Calculated properties

When triclinic C36H16N4O2 [P-1] is calculated with r²SCAN+rVV10 shifted to the HSE06 gap, the ideal solar cell efficiency η (thickness L = 0.5 μm, direct absorption) is 31.3 %. We ran r²SCAN with spin–orbit coupling on tetragonal Fe1 Pt12 Rh3 [P4/mmm] and found that its spin magnetization μ₀M is 0.47 T. We ran r²SCAN on LuAgGe [P-62m] and found that its ΔEf is -0.64 eV/atom. We ran r²SCAN on half-Heusler ScAuPb and found that its Fermi-level density of states g(EF) in the presence of SOC is 0.03 per eV per atom. When orthorhombic Rh1 Ti1 V1 [Cmmm] is calculated with r²SCAN, the elastic stiffness constant C11 is 292 GPa, the elastic stiffness constant C12 is 128 GPa, the elastic stiffness constant C13 is 143 GPa, the elastic stiffness constant C22 is 278 GPa, the elastic stiffness constant C23 is 106 GPa and the elastic stiffness constant C33 is 231 GPa. When Sr3CaPt6Zn2 [R3m] is calculated with PET-MAD-S 1.6 (machine-learned potential), the modulus of rigidity (Hill average) is 49.33 GPa, the VRH-averaged elastic modulus E is 128.2 GPa, the highest phonon frequency at q = 0 for the cell used in the calculation is 225.6 1/cm, the ΔH_mix relative to Ca2Pt3Zn (R-3m) and Sr2Pt3Zn (R-3m) is 5.318 meV atom⁻¹, the VRH Poisson's ratio is 0.300 and the longitudinal sound velocity vl (polycrystalline) is 3.902 km/s. When tetragonal Ca1 Nb2 O8 Pa1 [I-4] is calculated with r²SCAN, the principal EFG component Vzz at the Ca site is -0.52 ×10²¹ V/m², the ηQ(Ca) is 0.00, the Ca quadrupolar coupling magnitude is 0.512 MHz and the highest pure quadrupole resonance frequency of calcium is 0.110 MHz. We ran r²SCAN+rVV10 on hexagonal Bi3 Pt3 Sr1 [P6_3/m] and found that its Fermi-level density of states g(EF) in the presence of SOC is 0.76 per eV per atom. When tetragonal Hf3 Sn1 Zn2 [P4/mmm] is calculated with r²SCAN-L, the density of states within about 0.2 eV of the Fermi energy is 0.682 states/eV per atom. We ran HSE06 with spin–orbit coupling on p-type transport in rhombohedral La3 Mg2 O14 Sb3 [R-3m] and found that its thermopower at 300 K for a doping level of 1e+18 cm⁻³ is 639 μV K⁻¹, its thermopower at 300 K for a doping level of 1e+19 cm⁻³ is 442 μV K⁻¹, its thermopower at 300 K for a doping level of 1e+20 cm⁻³ is 259 μV K⁻¹ and its thermopower at 300 K for a doping level of 1e+21 cm⁻³ is 137 μV K⁻¹. We ran r²SCAN on tetragonal Ca1 Cr1 In5 [P4/mmm] and found that its ΔEf is -0.22 eV/atom. When TiAg [Pmma] is calculated with rMS-RPBEl, the atomic volume is 17.3 Å3/atom. When TiAg (P4/mmm) is measured, the volume is 17.17 Å³/atom (diffraction). We ran r²SCAN on a (201) slab of tetragonal Mo2 O8 Pr1 Tl1 [P4/nnc] (outermost layer O (out of Mo2O2), subsurface O, a half-occupied layer of Mo2O2, O, TlPrO2, O, O, Mo2O (out of Mo2O2) and O) and found that its surface energy per unit area is 0.44 J/m2. We ran r²SCAN+rVV10 on monoclinic As6 Ca3 Ce1 Th2 [C2/m] and found that its ΔEf is -1.57 eV/atom. We ran r²SCAN+rVV10 on the B2 HoRh (110)/cubic MgAg (110) interface and found that its work per unit area to separate the interface into two free surfaces is 2.58 J/m2, its closest atomic contact across the interface is 2.85 Å and its Φ(film) − Φ(substrate) is -0.38 eV. When orthorhombic O5 Se2 Zn1 [Pbcn] is calculated with r²SCAN, the rms vibrational amplitude of Zn in the a direction at 298 K is 0.101 Å, the RMS atomic displacement (Zn, b axis, 298 K) is 0.094 Å, the √⟨u_c²⟩ of Zn at 298 K is 0.090 Å, the rms vibrational amplitude of Se in the a direction at 298 K is 0.081 Å, the RMS atomic displacement (Se, b axis, 298 K) is 0.085 Å and the √⟨u_c²⟩ of Se at 298 K is 0.095 Å. When Sc2Br3 [C2/m] (no spin) is calculated with r²SCAN+D4, the computed Eg^dir is 0.94 eV. We ran r²SCAN+rVV10 on the hexagonal Hf (0001)/rhombohedral Sb2Te3 (0001) interface and found that its closest atomic contact across the interface is 2.79 Å and its interface dipole potential is -0.01 eV. We ran r²SCAN+rVV10 on orthorhombic Cl4 I2 Nb1 Rb2 [Fmmm] and found that its Nb quadrupolar coupling magnitude is 57.6 MHz, its highest pure quadrupole resonance frequency of niobium is 8.83 MHz, its principal EFG component Vzz at the I site is 26.5 ×10²¹ V/m², its ηQ(I) is 0.32, its I quadrupolar coupling magnitude is 442 MHz and its highest pure quadrupole resonance frequency of iodine is 130 MHz. When monoclinic Ga1 O9 P3 [Cc] is calculated with r²SCAN, the Pugh's ratio B/G is 1.29, the vl is 6.59 km/s, the S-wave velocity VS is 4.06 km/s, the Debye-averaged speed of sound is 4.48 km/s, the Debye characteristic temperature is 583 K and the κL,min is 1.6 W/m-K. When orthorhombic As1 Cl2 F1 [Pnma] is calculated with r²SCAN, the theoretical density is 2.61 g cm⁻³, the energy above the convex hull of competing phases is 20 meV atom⁻¹ and the cohesive energy per atom is 2.89 eV/atom. When SrSn4Te5 [Immm] is calculated with r²SCAN+rVV10, the density of states effective mass for electrons is 0.62 m_0, the effective density of states at the conduction band edge at 300 K is 1.2e+19 per cm³, the CB1–CB2 separation is 0.01 eV, the effective hole mass is 0.10 m_0, the m*_DOS,h is 0.16 m_0 and the NV (300 K) is 1.6e+18 per cm³. When monoclinic Al1 Au2 Ba2 [C2/m] is calculated with r²SCAN, the elastic stiffness constant C46 is 2.3 GPa. We ran r²SCAN with HSE06 band edges on ScNi2Ga on c-BN(001) (remark: this method failed its lab check) and found that its n-type Schottky barrier height is 2.68 eV and its p-type Schottky barrier height is 3.10 eV. We ran r²SCAN+rVV10 on hexagonal I1 La2 Ni2 [P-6m2] and found that its unscreened intraband plasma energy is 2.47 eV, its minimum Drude plasma frequency over polarization directions is 1.45 eV, its ħω of the lowest plasmon is 8.04 eV, its fraction of incident sunlight absorbed by an opaque specimen is 52 %, its visible light transmission (VLT) through a 10 nm film is 38 % and its width of the hyperbolic frequency range is 0.00 eV. We ran r²SCAN on monoclinic Mg2 O3 Zn1 [Cc] and found that its first-order pressure coefficient of the electronic gap is 27.0 meV/GPa, its computed volumetric deformation potential of the energy gap is -3.59 eV, its computed direct-gap volume deformation potential aV is -3.77 eV and its bulk modulus under hydrostatic loading is 133 GPa. When monoclinic Ga1 Li1 N2 Sr1 [C2/m] is calculated with r²SCAN, the avg. Bader vol. (Li) is 3.0 Å^3, the avg. Bader vol. (Sr) is 17.0 Å^3, the avg. Bader vol. (Ga) is 10.2 Å^3 and the avg. Bader vol. (N) is 17.3 Å^3. We ran PBEsol on a neutral Ge vacancy (next to 4 Si) in orthorhombic Ge1 Si2 [Fmmm] (60 atoms per supercell) and found that its largest atomic shift in the host crystal is 1.486 Å. We ran r²SCAN on Ti2InC MAX phase and found that its frequency of the lowest Γ-point optical mode (negative values denote imaginary frequencies) is 67.22 1/cm. When monoclinic Al2 Ca3 Ga4 [C2/m] is calculated with SOGGA11, the ΔEf is -0.53 eV/atom. We ran r²SCAN+D3(BJ) on ZnAl2O4 spinel [Fd-3m] (-0.75% uniaxial strain along [111]) and found that its atomic volume is 9.3 Å3/atom. In the lab, unstrained ZnAl2O4 (Fd-3m) shows a volume of 9.44 Å³/atom (diffraction). We ran r²SCAN+rVV10 on the tetragonal Sr4As2O (001)/cubic NaF (100) interface and found that its work per unit area to separate the interface into two free surfaces is 0.46 J/m2, its closest atomic contact across the interface is 2.53 Å and its interface dipole potential is 1.03 eV.